Calculated properties

r2SCAN meta-GGA run on double perovskite NdO6SbSr2 (010) surface, outermost layer O, subsurface O and SrO, from the bulk band edges (remark: 4f levels left out) finished: surface ionization energy = 6.23 eV
r2SCAN+rVV10 run on C17H19MnO2 (P-1, No. 2) finished: field gradient Vzz (Mn) = -4.69 ×10²¹ V/m², field gradient's asymmetry (Mn) = 0.14, quadrupole coupling size (Mn) = 37.5 MHz, highest NQR line (Mn) = 11.2 MHz
DFT (PBEsol) run on BaPdPO6 (P312) finished: energy of formation = -1.70 eV per atom
PET-OMat-S (machine-learned potential) run on AsBi2Lu4P (P2/m, No. 10) (remark: without LO-TO splitting) finished: top optical phonon = 250 cm⁻¹
r2SCAN meta-GGA run on Gd2MgTh (P4/mmm, No. 123) finished: unscreened plasma energy of free electrons = 3.06 eV, lowest plasmon = 11.76 eV, plasmonic quality −ε1/ε2 at 633 nm = 0.30, sunlight absorbed by an opaque piece = 34 %, daylight through a 10 nm film = 20 %, mean interband ε2 from 800 to 2500 nm = 57
HSE06 hybrid DFT run on GeSi (P63mc, No. 186) finished: calculated band gap = 1.06 eV [observed: Si0.5Ge0.5 (alloy, amorphous): optical gap 1.45 eV (film, hydrogenated a-Si,Ge:H, about 50 at.% Ge, glow discharge, Tauc plot)]
r2SCAN+rVV10 run on DyIS (Pmmn, No. 59), calculated at 600 K finished: frequency below which heat is carried (50%) = 55 cm-1, frequency below which heat is carried (90%) = 238 cm-1
r2SCAN meta-GGA run on amorphous Sc2O3, N on O's site, mean over sites, Fermi level at the valence band's top, against N2 molecules and O2 molecules (remark: the same calculation in HSE06 failed its lab check; a learned potential made the glass) finished: formation energy (charge +1) = 4.25 eV, formation energy (charge 0) = 5.58 eV, formation energy (charge -1) = 6.77 eV
r2SCAN+rVV10 run on rhombohedral gallium oxide (0001) covered by trigonal Ni2In3(0001) (remark: this method failed a lab check: work of separation) finished: work of separation = 1.19 J/m²
r2SCAN with HSE06 band edges run on wurtsalt N2ZnZr (P3m1, No. 156), Zn on the N site (Zn_N), Wyckoff position 1c (2/3, 1/3, 0.19), in equilibrium with the host's decomposition products finished: formation energy with Fermi level at valence band top (charge +3) = -2.54 eV, formation energy with Fermi level at valence band top (charge +2) = 0.14 eV, formation energy with Fermi level at valence band top (charge 0) = 4.80 eV, formation energy with Fermi level at valence band top (charge -1) = 7.27 eV, formation energy with Fermi level at valence band top (charge -2) = 9.87 eV
r2SCAN meta-GGA run on Ag2F3 (C2/c, No. 15) finished: energy above hull = 18 meV/atom, cohesive energy = 2.92 eV/atom, density = 6.20 g/cm³
r2SCAN shifted to the HSE06 gap run on Ca2Sb2O7 (Imma) finished: onset of direct absorption at 1 per μm = 4.29 eV, calculated onset above band gap = 0.51 eV, onset of direct absorption at 10 per μm = 5.74 eV, direct absorption at 589 nm = 0.00 per μm, efficiency of an ideal solar cell 0.5 μm thick by direct absorption = 0.0 %
r2SCAN+rVV10 run on Ca3Sn2S7 (P63), at 600 K finished: median speed (heat carriers along the best direction) = 2.7 km/s, median lifetime (heat carriers along the best direction) = 6.4 ps
r2SCAN+rVV10 run on Cu(111) on CaCO3(10−14) (calcite structure) (remark: this method failed a lab check: a work of adhesion's change between two substrates) finished: work of separation = 0.59 J/m², work of adhesion (at most twice the metal's surface energy) = 0.59 J/m², contact angle = 133 degrees
r2SCAN+rVV10 run on AsBaCuSe3 (P21/m, No. 11) finished: field gradient Vzz (Ba) = -6.56 ×10²¹ V/m², field gradient's asymmetry (Ba) = 0.15, quadrupole coupling size (Ba) = 37.4 MHz, highest NQR line (Ba) = 18.8 MHz, field gradient Vzz (Cu) = 1.63 ×10²¹ V/m², field gradient's asymmetry (Cu) = 0.40
DFT (PBEsol) run on IrMo3Nb4 (Pmmm, No. 47) finished: volume = 16.2 Å³ per atom
r2SCAN meta-GGA run on α-CoSn3 (110) surface, outermost layer Sn, subsurface Sn and Co finished: outer atoms move out from slab middle (Sn) = 0.09 Å
SevenNet-l3i5+D3(BJ) (machine-learned potential) run on BiOS2Sb (P4/nmm, No. 129), +1.5% equibiaxial strain in (001) finished: lowest optical phonon at the zone centre (negative if imaginary) = -90.74 cm⁻¹
r2SCAN+rVV10 run on Pb7S19Sb8 (C2/c, No. 15) finished: calculated least direct gap = 1.40 eV, calculated band gap with spin-orbit coupling = 1.22 eV [observed: band gap 1.4 eV (heteromorphite)]
MS2 run on CdSb-type zinc monoarsenide finished: volume = 18.9 Å³ per atom [observed: volume 19.46 Å³/atom (100 K, diffraction)]
PET-OMat-S (machine-learned potential) run on Fe2Pd4S3Se (Cm, No. 8) finished: volume = 15.0 Å³ per atom
r2SCAN+rVV10 with HSE06 band edges run on ruthenium aluminide (110) coating on bixbyite-type yttrium oxide (110) finished: electron barrier = 2.40 eV
r2SCAN shifted to the HSE06 gap run on EuCOB (Ca4EuO(BO3)3) (Cm, No. 8) finished: refractive index at long wavelengths = 1.67, electronic permittivity = 2.79, refractive index at 589 nm = 1.69, birefringence at long wavelengths = 0.019, birefringence at 589 nm = 0.020, Abbe number = 48
PET-OMat-S (machine-learned potential) run on Co3Hf (Pm-3m, No. 221), constrained to the HfIr3 lattice finished: lowest optical phonon at the zone centre (negative if imaginary) = 28.32 cm⁻¹
BLYP run on B4PtV3 (Pmmm, No. 47) finished: density of states within about 0.2 eV of the Fermi level = 0.811 states/eV per atom
MACE-MPA-0 (machine-learned potential) run on BiLu2O2 (I4/mmm, No. 139) finished: bulk modulus = 76 GPa
r2SCAN meta-GGA run on PtRuSc2 (P4/mmm, No. 123) finished: energy of formation = -1.03 eV per atom
r2SCAN meta-GGA run on LaBi2O4I (P4/mmm) finished: mean on site force constant (La) = 190 N/m, mean on site force constant (Bi) = 179 N/m, mean on site force constant (O) = 127 N/m, mean on site force constant (I) = 38 N/m
PBEsol + spin-orbit coupling run on A15 IrNb3 finished: electron phonon coupling lambda = 0.74, three lowest branches share of lambda = 10 %, superconducting temperature = 6.4 K, superconducting temperature anisotropic = 7.4 K, superconducting temperature by McMillan's formula = 6.7 K, superconducting temperature by Allen and Dynes formula = 6.9 K [observed: superconducting temperature 1.7 K]
r2SCAN meta-GGA run on AgCo2Sc2Zn5 (P4/mbm, No. 127) finished: electrons per atom (filled shells, Sc 3d) = 2.2, band centre from the Fermi level (filled shells, Sc 3d) = -1.89 eV, electrons per atom (filled shells, Co 3d) = 8.0, band centre from the Fermi level (filled shells, Co 3d) = -1.81 eV, electrons per atom (filled shells, Ag 4d) = 9.8, band centre from the Fermi level (filled shells, Ag 4d) = -5.17 eV
r2SCAN meta-GGA run on S5Y2Zr (110) surface (Pnma, No. 62), outermost layer S, subsurface 2 S finished: outer atoms move out from slab middle (S) = -0.05 Å
mTASK run on BaOTeZn (P3m1, No. 156) finished: calculated band gap = 3.37 eV